With optB88-vdW, we obtain for CsCl-type CaHg [Pm-3m] an enthalpy of formation of -0.60 eV/atom. Measurements on CaHg (Pm-3m) find a formation enthalpy of -114 kJ/mol, or -0.589 eV/atom (298 K, Knudsen effusion mass spectrometry).
With r²SCAN, we obtain for MgZr2S4 [Fd-3m] an enthalpy of formation of -1.73 eV/atom.
Calculations on monoclinic P<sub>8</sub>O<sub>17</sub> [Pm] with r²SCAN yield an enthalpy of formation of -1.95 eV/atom.
Calculations on rhombohedral Lu<sub>10</sub>Mn<sub>12</sub>CuC<sub>18</sub> [R3m] with r²SCAN yield an enthalpy of formation of -0.26 eV/atom.
Calculations on Ca2TiO4 [Fddd] with r²SCAN yield an enthalpy of formation of -3.34 eV/atom.
With GGA-PBEsol, we obtain for hexagonal TaMoN<sub>2</sub> [P-6m2] an enthalpy of formation of -0.87 eV/atom.
With DFT-LDA, we obtain for tetragonal HfZr<sub>2</sub>C<sub>3</sub> [I4/mmm] an enthalpy of formation of -0.98 eV/atom.
With r2SCAN+rVV10, we obtain for trigonal Li<sub>5</sub>TlS<sub>4</sub> [P-3m1] an enthalpy of formation of -1.17 eV/atom.
With r2SCAN+rVV10, we obtain for orthorhombic Tl<sub>2</sub>GeI<sub>4</sub> [Pbca] an enthalpy of formation of -0.50 eV/atom.
Calculations on KLuTe2 [R-3m] with r2SCAN+rVV10 yield an enthalpy of formation of -1.57 eV/atom.
With r²SCAN, we obtain for AcBiO2Se [Cm] (no spin) an enthalpy of formation of -2.20 eV/atom.
With HSE, we obtain for orthorhombic NbPS [Immm] an enthalpy of formation of -0.97 eV/atom.
With r2SCAN+rVV10, we obtain for HfS2 [I41/amd] an enthalpy of formation of -1.69 eV/atom.
Calculations on tetragonal Sr<sub>6</sub>CN<sub>2</sub>Te [P4/mmm] with GGA-PBEsol yield an enthalpy of formation of -0.38 eV/atom.
Calculations on orthorhombic La<sub>2</sub>BeO<sub>4</sub> [Pnma] with r²SCAN yield an enthalpy of formation of -3.35 eV/atom.
With r2SCAN+U, we obtain for cubic rubidium nickel fluoride [Pm-3m] an enthalpy of formation of -2.65 eV/atom.
With r2SCAN+rVV10, we obtain for orthorhombic antimony selenoiodide [Pnma] an enthalpy of formation of -0.33 eV/atom. Experimentally, SbSeI (Pnma) has a formation enthalpy of -22.3 kcal/mol, or -0.322 eV/atom (vapour pressure measurement).
With GGA-PBEsol, we obtain for trigonal MgZnSe<sub>2</sub> [P3m1] an enthalpy of formation of -0.91 eV/atom.
Calculations on θ-tantalum nitride with MACE-MPA-0 (machine-learned potential) yield an enthalpy of formation of -1.10 eV/atom. When TaN (hexagonal) is measured, the formation enthalpy is -251 kJ/mol (298 K).
Calculations on KTl2InCl4 [Fmm2] with r2SCAN+rVV10 yield an enthalpy of formation of -1.41 eV/atom.
Calculations on tetragonal TiZrO<sub>4</sub> [I4<sub>1</sub>/a] with PW91 (remark: doubtful: it includes the strain energy of another functional's geometry) yield an enthalpy of formation of -3.27 eV/atom. When TiZrO4 (orthorhombic alpha-PbO2 type, disordered, Pbcn) is measured, the formation enthalpy is -2015 kJ/mol (powder, 298 K, oxide-melt solution calorimetry with tabulated oxide enthalpies).
Calculations on ZnAl7 [Fm-3m] with r²SCAN yield an enthalpy of formation of 0.02 eV/atom.
With r²SCAN, we obtain for Sc2Zr2Pt3Cu [Pn-3m] an enthalpy of formation of -0.93 eV/atom.
With r²SCAN, we obtain for CsZn4AsP2 [No. 123] an enthalpy of formation of -0.41 eV/atom.